Calculated properties

According to r²SCAN+rVV10, Cs$_{2}$HgO$_{2}$(001) (I4/mmm) grown on BN(0001) (P6$_{3}$/mmc) has a work of separation per unit area of 0.252 J/m2, a minimum atom–atom distance between film and substrate of 3.41 Å and an interface dipole of -0.175 eV.
According to HSE06 hybrid DFT, Al$_{2}$MoNaF$_{6}$ (space group Fm$\bar{3}$m) has a maximum local spin moment of 1.969 Bohr magnetons.
At the r2SCAN meta-GGA level, Ni$_{3}$Fe$_{3}$P$_{2}$ (space group C2) shows a mass density of 7.57 g/cm³, an E$_{compound}$ − E$_{competing}$ phases of 4 meV per atom, an atomisation energy per atom of 4.71 eV atom⁻¹ and a D(E$_{F}$) of 0.44 per eV per atom.
According to r²SCAN with HSE06 band edges, the N$_{O}$ defect in PtLa$_{2}$BaO$_{5}$ (space group P4/mbm) (8k site at (0.36, 0.86, 0.25), growth conditions most favorable to the defect) has a formation energy with the Fermi level at midgap of 2.61 eV.
According to r2SCAN meta-GGA, TlBSe$_{3}$ (space group Cc) (remark: signs depend on the cell's orientation) has a lattice-mediated part of the Pockels coefficient r$_{62}$ of 6.51 pm/V, a lattice-mediated part of the Pockels coefficient r$_{51}$ of 3.69 pm/V, a lattice-mediated part of the Pockels coefficient r$_{13}$ of 1.77 pm/V, a lattice-mediated part of the Pockels coefficient r$_{33}$ of -0.19 pm/V, a lattice-mediated part of the Pockels coefficient r$_{31}$ of -2.92 pm/V and a lattice-mediated part of the Pockels coefficient r$_{11}$ of -1.47 pm/V.
According to r²SCAN+rVV10, SiGe(110) (F$\bar{4}$3m) grown on CdSe(110) (F$\bar{4}$3m) has a work of separation per unit area of 1.03 J/m2 and a minimum atom–atom distance between film and substrate of 2.32 Å.
According to r²SCAN+rVV10, LiBr(100) (Fm$\bar{3}$m) grown on Tb$_{2}$O$_{2}$Te(102) (I4/mmm) has a work of separation per unit area of 0.679 J/m2, a minimum atom–atom distance between film and substrate of 1.86 Å and an interface dipole of -0.0774 eV.
At the r²SCAN+rVV10 level, the Sc$_{Ti}$ defect in TiCa$_{4}$N$_{4}$ (space group P$\bar{1}$) (substituted fraction x = 1/4) shows a ΔE$_{sub}$ of 2.6 eV.
According to r2SCAN meta-GGA, Au$_{5}$Ca (space group F$\bar{4}$3m) has a root-mean-square Fermi velocity of 0.79 ×10⁶ m/s, a ħω_ln of 4.7 meV, an Allen–Dynes root-mean-square phonon frequency ω$_{2}$ of 6.8 meV, an electron-phonon coupling constant λ times mean square phonon energy of 24 meV², a phonon energy ħω where cumulative λ(ω) reaches λ/2 of 4.1 meV and a maximum phonon energy of 27 meV.
At the DFT (PBEsol) level, In$_{4}$NiIr (space group P4/mmm) shows a V/N of 20 A^3/atom.
According to r²SCAN + SOC, electrons in PbUO4 (space group Pbcm) (remark: The undoped crystal's own electrons and holes change the coefficient by 10 μV/K or more up to 10¹⁸ per cm³ at 900 K, and the second set's often at heavier doping and lower temperature too. Those values hang on the gap, and on giving electrons and holes the same relaxation time. r2SCAN usually makes a gap too narrow. HSE06 gives these bands a gap of 2.77 eV; The electrons are so heavy that they may hop rather than move in bands, which the calculation assumes) has a thermopower at 900 K for a doping level of 1e+18 cm⁻³ of -296 μV/K, a thermopower at 900 K for a doping level of 1e+19 cm⁻³ of -628 μV/K, a thermopower at 900 K for a doping level of 1e+20 cm⁻³ of -437 μV/K and a thermopower at 900 K for a doping level of 1e+21 cm⁻³ of -238 μV/K.
At the r2SCAN meta-GGA level, Fe$_{2}$Ge (space group Pnma) shows a second-order elastic constant C$_{11}$ of 115 GPa, a second-order elastic constant C$_{12}$ of 85.2 GPa, a second-order elastic constant C$_{13}$ of 110 GPa, a second-order elastic constant C$_{22}$ of 143 GPa, a second-order elastic constant C$_{23}$ of 105 GPa and a second-order elastic constant C$_{33}$ of 198 GPa.
According to PBE0, γ-CuTi-type AgTi has a V/N of 17 A^3/atom. In experiments on AgTi (P4/mmm), the volume is 17.17 Å³/atom (diffraction).
According to r2SCAN meta-GGA, GaInCa$_{2}$S$_{5}$ (space group Cmc2$_{1}$) has an electron Fröhlich coupling constant of 1.75, a binding energy of the electron polaron of 57 meV, a polaron-renormalized electron effective mass of 0.64 m_0 and an effective longitudinal optical phonon frequency of 32 meV.
At the HSE06 hybrid DFT level, CrGaF$_{5}$ (space group Immm) shows a clamped-ion dielectric permittivity ε(∞) of 2.17, a refractive index n of 1.47, a birefringence of 0.012, a R (below E$_{g}$) of 0.037 and a clamped-ion polarisability of 6.04 Å³ per formula unit.
At the r2SCAN meta-GGA level, CaGdO$_{4}$B (space group Pnma) shows an energy above the convex hull of 0.0 meV per atom, an atomisation energy per atom of 6.71 eV atom⁻¹ and a mass density of 4.88 g/cm³.